DFT results

Formula  Space group  Method  Computed band gap [eV]  measured
Ni$_{14}$CoV  Amm2  r²SCAN  0.0  -
AuPd$_2$Ca$_8$  Cm  r²SCAN  0.0  -
lead metaantimonate  C2/m  PBEsol+U  0.6  PbSb2O6 (P-31m): band gap 3.54 eV (powder, UV-vis diffuse reflectance)
CuPrO$_3$  R$\bar{3}$c  GGA-PBEsol  0.0  -
C$_{19}$H$_{14}$FN$_3$O$_3$  P$\bar{1}$  HSE  3.5  -
Ga$_4$ZnCo$_5$  P4/mmm  r²SCAN  0.0  -
bcc gold  -  r²SCAN  0.0  Au (phase not stated): band gap 0 eV (a metal, no gap)
Y$_3$GeN$_2$  P6$_3$/mmc  HSE  0.0  -